Calculated properties

## PdRhTi₂ [P4/mmm, No. 123]
r²SCAN results
energy above hull: 30 meV/atom
cohesive energy: 5.39 eV/atom
states at Fermi level: 0.81 per eV per atom
unenhanced Sommerfeld coefficient: 7.64 mJ/(mol K²)
density: 8.38 g/cm³

## ScCu4Si2 [R-3m]
r²SCAN results
energy above hull: 65 meV/atom
cohesive energy: 4.45 eV/atom
states at Fermi level: 0.38 per eV per atom
unenhanced Sommerfeld coefficient: 6.30 mJ/(mol K²)
density: 6.08 g/cm³

## InAu₄La₂Ge₃ [P4̄m2, No. 115]
r²SCAN results
energy above hull: 13 meV/atom
cohesive energy: 4.23 eV/atom
states at Fermi level: 0.37 per eV per atom
unenhanced Sommerfeld coefficient: 8.7 mJ/(mol K²)
density: 10.68 g/cm³
formation energy with spin-orbit coupling: -0.689 eV/atom

## B1 zinc oxide (ZnO)
PET-OMAD-S (machine-learned potential) results
mean linear thermal expansion coefficient at 300 K: 17.94 10⁻⁶/K
mean Grüneisen parameter at 300 K: 2.581
heat capacity at constant pressure at 300 K: 45.04 J/(mol K)
entropy at 298.15 K: 48.50 J/(mol K)
measured: ZnO (Fm-3m): linear thermal expansion coefficient = 15.9 10⁻⁶/K (nanostructure, 298 K, X-ray powder diffraction); ZnO (P63mc): Grüneisen parameter = 0.81; ZnO (zincite, P63mc): heat capacity = 40.25 J/(mol K) (298 K), standard entropy = 43.64 J/(mol K) (298 K)

## Cr₂MnSe₃S [Cm, No. 8]
r²SCAN results
vibrational entropy (50 K): 16.8 J/(mol K)
vibrational entropy (100 K): 65.1 J/(mol K)
vibrational entropy (200 K): 154.0 J/(mol K)
vibrational entropy (298 K): 216.3 J/(mol K)
vibrational entropy (600 K): 333.2 J/(mol K)
vibrational entropy (1000 K): 421.4 J/(mol K)

## Ni₃Rh [I4/mmm, No. 139], on the lattice of CoNi3
PBEsol+DMFT results
electronic heat capacity coefficient γ: 34.408 mJ/(mol K²)

## SnInRh [I4/mmm, No. 139]
r²SCAN results
energy above hull: 48 meV/atom
cohesive energy: 4.12 eV/atom
states at Fermi level: 0.53 per eV per atom
unenhanced Sommerfeld coefficient: 3.72 mJ/(mol K²)
density: 8.82 g/cm³
formation energy with spin-orbit coupling: -0.414 eV/atom

## GaYO₃ [R3c, No. 161]
r²SCAN results
mean linear thermal expansion coefficient at 300 K: 3.984 10⁻⁶/K
mean Grüneisen parameter at 300 K: 0.579
heat capacity at constant pressure at 300 K: 97.55 J/(mol K)
entropy at 298.15 K: 96.10 J/(mol K)